First-principles data

When N_i-O_i in 4H-silicon carbide [#186] is calculated with DFT-HSE06 (remark: N_i–O_i can rearrange into a lower defect), the metastable charge-state transition level (0/−) referenced to the VBM is 1.29 eV and the metastable charge-state transition level (0/−) under the CBM is 1.85 eV.

We ran DFT-r2SCAN on Fe2ZnC [R3m] and found that its unscreened Drude ħω_p is 4.11 eV, its minimum unscreened plasma energy over polarizations is 3.81 eV, its lowest plasmon energy is 13.80 eV, its LSPR quality factor −ε′/ε″ (λ = 633 nm) is 0.00, its fraction of incident sunlight absorbed by an opaque specimen is 47 % and its luminous transmittance of a 10 nm thick film is 25 %.

We ran r2SCAN+D3(BJ)-ATM on the ilmenite-type zinc metastannate(10-11) surface [#148] (thickness t = 4.4 Å) and found that its specific surface energy is 1.91 J m-2.

When monoclinic Sr2CaTeO6 [#14] is calculated with QSGW with the vertex, the bandgap Eg (QSGW + vertex) is 7.20 eV and the Eg^dir (QSGW + vertex) is 7.31 eV. As measured, it has a band gap of 3.75 eV (monoclinic double perovskite, ceramic, UV-vis diffuse reflectance).

We ran vdW-DF2 on trigonal Ba6NiAu [#163] and found that its mean atomic volume is 50.7 Å^3/atom.

When monoclinic Ba6AuI3Br2 [#12] is calculated with r2SCAN+rVV10, the calculated SOC-corrected band gap is 0.00 eV.

We ran vdW-DF3-opt2 on chalcopyrite cadmium germanium phosphide and found that its E_f is -0.09 eV per atom. Measurements on it find a formation enthalpy of -97.2 kJ/mol.

When monoclinic Er2OS2 [#14] is calculated with DFT-HSE06, the theoretical density is 7.40 g/cc and the decomposition energy ΔEd (compound minus competing phases) is 19 meV/atom.

When trigonal ordered Sn0.5Ge0.5 [#164] (+0.8% equibiaxial strain in (0001)) is calculated with SevenNet-0 (machine-learned potential), the strain energy per atom is 0.525 meV/atom and the ⟨σ∥⟩ (tension positive) is 0.369 GPa.

When monoclinic Na3Sc2UTe6 [#12] is calculated with r2SCAN+rVV10, the CBM effective mass is 0.63 m0.

We ran r2SCAN shifted to the HSE06 gap on monoclinic mercurous tungstate (Hg2WO4) [#15] and found that its photon energy at which the direct absorption coefficient reaches 1 μm⁻¹ is 2.97 eV, its calculated onset–gap separation (E_onset − E_gap) is 0.17 eV, its photon energy at which the direct absorption coefficient reaches 10 μm⁻¹ is 3.43 eV, its direct optical absorption coefficient α at λ = 589 nm is 0.00 per μm and its ideal solar cell efficiency η (thickness L = 0.5 μm, direct absorption) is 4.6 %.

We ran DFT-r2SCAN on tetragonal La3Tb [#139] (remark: 4f moments left out) and found that its net magnetization is 0.00 Bohr magnetons per atom.

When orthorhombic Ce3AuS6 [#36] is calculated with DFT-r2SCAN, the occupied S 3p band centre relative to the VBM is -2.73 eV.

When orthorhombic SrInGaO4 [#74] is calculated with DFT-HSE06, the shear modulus (VRH average) is 34.80 GPa, the VRH Young's modulus is 96.40 GPa, the mixing energy relative to SrIn2O4 and SrGa2O4 in the Fd-3m structure is 9.487 meV/atom, the Hill-averaged Poisson ratio is 0.385, the polycrystalline P-wave velocity is 5.656 km/s and the transverse sound velocity vt of the polycrystalline aggregate is 2.447 km/s.

We ran DFT-HSE06 on mobile electrons in monoclinic Ba2NdBiO6 [#12] and found that its peak τ-scaled power factor σS²/τ at 300 K is 5.8 ×10¹⁰ W/(m K² s), its peak τ-scaled power factor σS²/τ at 600 K is 20 ×10¹⁰ W/(m K² s) and its peak τ-scaled power factor σS²/τ at 900 K is 38 ×10¹⁰ W/(m K² s).

When holes in the valence band of monoclinic bismuth pyrotitanate (Bi2Ti2O7) [#12] is calculated with r2SCAN with spin–orbit coupling, the thermoelectric power at 600 K and a carrier density of 1e+18 cm⁻³ is 713 μV/K, the thermoelectric power at 600 K and a carrier density of 1e+19 cm⁻³ is 515 μV/K, the thermoelectric power at 600 K and a carrier density of 1e+20 cm⁻³ is 318 μV/K and the thermoelectric power at 600 K and a carrier density of 1e+21 cm⁻³ is 134 μV/K.

When an amorphous Si0.5Y0.5O1.27N0.32/GaN stack is calculated with r2SCAN with hybrid band edges (remark: a learned potential made the glass; this method failed a lab check: barrier for electrons), the conduction-band offset (Si0.5Y0.5O1.27N0.32 minus GaN) is 2.202 eV.

We ran DFT-r2SCAN on the (11-20) surface of UFe3B2 [P6/mmm] (ending in half a plane of Fe over UFeB2) and found that its Fe surface-atom displacement along the outward normal, referenced to the slab center is 0.04 Å.

When the orthorhombic KCuZrS3(001) surface [#63] is calculated with DFT-r2SCAN, the specific surface energy is 0.51 J m-2.

We ran DFT-r2SCAN on rhombohedral Ba2TiTaS6 [#166] and found that its VB1–VB2 splitting is 0.75 eV.

When Zn_Mg in tetragonal K2MgH4 [#139] (atomic chemical potentials pinned by the products of host decomposition) is calculated with r2SCAN with HSE06 band edges, the ΔHf (EF = E_VBM + Eg/2) is 1.47 eV.

We ran DFT-r2SCAN on Ba3Sc2MoO9 [P-3m1] and found that its percent change in lattice parameter a per 1% change in volume is 0.33 and its axial strain εc (%) at a volume strain of 1% is 0.34.

When rhombohedral NaBa3NbO6 [#167] (at T = 600 K) is calculated with DFT-r2SCAN, the median phonon MFP for thermal transport is 18 nm, the median vg of heat-carrying phonons is 2.5 km/s and the median relaxation time of heat-carrying phonons is 7.0 ps.

When trigonal Pt2InS3 [#164] is calculated with DFT-r2SCAN, the R at λ = 450 nm is 39 %, the R at λ = 550 nm is 37 %, the R at λ = 633 nm is 31 % and the R at λ = 650 nm is 31 %.

When Cd5ZnS4Te2 [P3m1] is calculated with Stillinger-Weber (force field), the shear modulus (VRH average) is 29.81 GPa, the VRH Young's modulus is 77.06 GPa, the single-crystal elastic constant C11 is 103.8 GPa, the single-crystal elastic constant C12 is 41.54 GPa, the single-crystal elastic constant C13 is 40.38 GPa and the single-crystal elastic constant C33 is 104.7 GPa.

We ran DFT-r2SCAN on rhombohedral Sr3SF3 [#148] and found that its electron polaron coupling constant α is 3.16, its electron polaron binding energy Ep is 125 meV, its electron polaron effective mass is 2.9 m0, its valence-band Fröhlich constant is 6.79 and its average longitudinal optical (LO) phonon energy is 38 meV.

When Pnma Ir3Si4(100) on Pm-3m ScAl3(100) is calculated with r2SCAN+rVV10, the interfacial work of separation is 2.94 J m-2, the d_min (film–substrate) is 2.36 Å and the ΔΦ (Ir3Si4 relative to ScAl3) is 0.481 eV.

When high-temperature barium metasilicate is calculated with DFT-r2SCAN, the thermal pressure coefficient along the a axis at 300 K is 2.7 MPa/K, the b-axis thermal pressure coefficient at 300 K is 2.7 MPa/K and the thermal pressure slope ∂Pth/∂T along c at 300 K is 1.4 MPa/K.

When C14H28N2O6 [P-1] is calculated with r2SCAN+rVV10, the N-site Vzz is -3.51 ×10²¹ V/m², the asymmetry parameter of the electric field gradient at N is 0.85, the magnitude of the N quadrupole coupling constant is 1.74 MHz and the highest pure quadrupole resonance frequency of nitrogen is 1.67 MHz.

When tetragonal Ag2BeSnSe4 [#82] is calculated with HSE06 with spin–orbit coupling, the undoped electrical conductivity over relaxation time at 900 K is 0.00098 ×10¹⁸ per Ω m s.

We ran DFT-r2SCAN on Sr2PdZn3Ge4 [P-4m2] and found that its N_4d(EF) of Sr in states/(eV·Sr atom) is 0.29, its N_4d(EF) of Pd in states/(eV·Pd atom) is 0.34, its N_3d(EF) of Zn in states/(eV·Zn atom) is 0.015, its N_4s(EF) of Ge in states/(eV·Ge atom) is 0.044 and its N_4p(EF) of Ge in states/(eV·Ge atom) is 0.43.

When the (10-1) surface of BaSrTiSe4 [P21/m] (ending in Sr over Se, from the bulk band edges) is calculated with DFT-HSE06, the surface electron affinity (EA) is 2.36 eV.